compound  symmetry  system  method  remark  mean atomic volume [Å^3/atom]  measured
As2S7  P-1  -  r²SCAN+D3(BJ)  -  24.3  -
RbLiMgO2  C2/m  -  r²SCAN  -  13.9  -
mozartite CaMnSiO4(OH)  -  -  r²SCAN+U  -  10.3  volume = 10.16 Å³/atom (100 K, diffraction)
Ca4BiSe2I  I4/mmm  -  HISS+SOC  -  30.4  -
SmCuSn  P6_3/mmc  -  r²SCAN  -  22.9  -
Zr3MoSi2  Fmm2  -  r²SCAN+SOC  -  17.8  -
Sc2Ti2O7  P-1  -  r²SCANh  -  11.1  -
Zr6FeCd5  Immm  P = 2 GPa  r²SCAN  -  20.3  -
Sc2FeRuIn2  Amm2  ε_[100] = +2.4%, uniaxial  SOGGA  -  17.3  -
TiTaRu2  Cmcm  -  PET-OMat-S (machine-learned potential)  -  15.3  -
Fr2NaGaCl5F  I4mm  -  r²SCAN+D3(BJ)-ATM  -  26.4  -
In3Sc2Os  P4/mmm  -  HSE  -  22.1  -
KBiMgS3  P2_1/m  -  r²SCAN+rVV10  -  28.1  -
La3BiSe2  P-3m1  P = 1 GPa  r²SCAN  -  30.6  -
SrH4O2Cl2  C2/m  -  GGA-PBEsol  doubtful  17.1  SrH4O2Cl2 (C2/c): volume = 13.23 Å³/atom (2 K, diffraction)
KGaGeO4  I-4  -  PBEsol+D3(BJ)  -  15.2  -
LaB2O4Cl  P-1  -  r²SCAN  -  13.6  volume = 13.53 Å³/atom (diffraction)
CsSrH3  Pm-3m  ε_[001] = -1%, uniaxial  GGA-PBEsol  -  22.0  -
BaMg2InGa  Fmm2  -  HSE  -  28.1  -
VRh  Cmmm  +3% biaxial strain in the (100) plane  GGA-PBEsol  -  13.5  unstrained VRh (P4/mmm): volume = 13.58 Å³/atom (diffraction)
GeTiS2Se2  P3m1  -  LDA  -  19.6  -
gamma′-gallium selenide  -  -  r²SCAN+D3(BJ)  -  24.6  GaSe (P63/mmc): volume = 24.24 Å³/atom (diffraction)
Al3ReO8  Cmmm  -  r²SCAN  -  9.5  -
HfTe4  P4/mcc  -  r²SCAN  -  32.3  -